{"formula": "Be4B", "sg": "P4/nmm", "xc": "PBEsol, at 300 K with vibrations", "atomic volume at 300 K with phonon contributions (PBEsol) [Å^3/atom]": 7.94, "lab value": "volume = 8.00 Å³/atom (diffraction)"}
{"formula": "rock-salt LiF", "xc": "PBEsol, at 300 K with vibrations", "atomic volume at 300 K with phonon contributions (PBEsol) [Å^3/atom]": 8.42, "lab value": "volume = 8.17 Å³/atom (diffraction)"}
{"formula": "Mg3Rh5", "sg": "Im-3m", "xc": "PBEsol, at 300 K with vibrations", "atomic volume at 300 K with phonon contributions (PBEsol) [Å^3/atom]": 14.46}
{"formula": "PrIr2B2", "sg": "#70", "xc": "PBEsol, at 300 K with vibrations", "atomic volume at 300 K with phonon contributions (PBEsol) [Å^3/atom]": 15.00}
{"formula": "ScZr5Sn2", "sg": "#139", "xc": "PBEsol, at 300 K with vibrations", "atomic volume at 300 K with phonon contributions (PBEsol) [Å^3/atom]": 21.63}
{"formula": "Zn7Nb2N8", "sg": "#216", "xc": "PBEsol, at 300 K with vibrations", "atomic volume at 300 K with phonon contributions (PBEsol) [Å^3/atom]": 12.10}
{"formula": "MgBe2N2", "sg": "#164", "xc": "PBEsol, at 300 K with vibrations", "atomic volume at 300 K with phonon contributions (PBEsol) [Å^3/atom]": 7.71, "lab value": "volume = 7.70 Å³/atom (diffraction)"}
{"formula": "Ho3In", "sg": "#221", "xc": "PBEsol, at 300 K with vibrations", "atomic volume at 300 K with phonon contributions (PBEsol) [Å^3/atom]": 26.75}
{"formula": "cubic Laves phase NbBe2", "xc": "PBEsol, at 300 K with vibrations", "atomic volume at 300 K with phonon contributions (PBEsol) [Å^3/atom]": 11.48}
{"formula": "CaCeHg2", "sg": "#225", "xc": "PBEsol, at 300 K with vibrations", "atomic volume at 300 K with phonon contributions (PBEsol) [Å^3/atom]": 26.45}
{"formula": "Na2TmTl5", "sg": "#123", "xc": "PBEsol, at 300 K with vibrations", "atomic volume at 300 K with phonon contributions (PBEsol) [Å^3/atom]": 27.14}